First-principles data

hybrid DFT (HSE06) run on KMgBi (space group P4/nmm) finished: calculated min. direct gap = 0.98 eV, calculated band gap with SOC = 0.37 eV [measured: band gap = 0.02 eV (single crystal, 5.2 K, scanning tunnelling spectroscopy)]
hybrid DFT (HSE06) run on hexagonal Y2O2S (space group P-3m1) finished: calculated min. direct gap = 4.41 eV, calculated band gap with SOC = 4.12 eV [measured: band gap = 4.7 eV]